Computed values

With DFT (r2SCAN), we obtain for CoIrCuGe (cobalt iridium copper germanide) (F-43m, no. 216) a unscreened plasma energy of free electrons of 4.90 eV, a lowest plasmon of 20.58 eV, a plasmonic quality −ε1/ε2 at 633 nm of 0.21, a sunlight absorbed by an opaque piece of 38 %, a daylight through a 10 nm film of 28 % and a mean interband ε2 from 800 to 2500 nm of 45.

With a learned potential, we obtain for amorphous Ge29Sb9S62 a density of 3.082 g/cm³, a number density of 35.763 atoms/nm³ and a mean coordination of 2.667.

With DFT (r2SCAN), we obtain for Bi4Ta2O11 (P-1) a hydrostatic bulk modulus of 79.0 GPa.

With DFT (r2SCAN), we obtain for RbPt8Si8 (rubidium platinum silicide) (P422, no. 89) a net magnetic moment of 0.00 μB/atom.

With DFT (LDA), we obtain for the point defect Se_Sb in AuSnSb (gold tin antimonide) (P213, no. 198) (1 out of 8) a density of states within about 0.4 eV of the Fermi level of 0.401 states/eV per atom.

With DFT (r2SCAN), we obtain for TaW3 (Immm) a mean phonon frequency (Ta) of 164 cm-1 and a mean phonon frequency (W) of 162 cm-1.

Calculations on ZrVSi (I4/mmm) with DFT (r2SCAN) yield a volume of 16.5 Å³/atom. As measured, ZrVSi (P4/nmm) has a volume of 16.41 Å³/atom (diffraction).

With spin-polarised G₀W₀@HSE06, we obtain for MnCdCu3SbO6 (C2, no. 5) (start: HSE06) a margin from the conduction edge up to the lowest empty d level by G0W0 from HSE06 of 3.78 eV.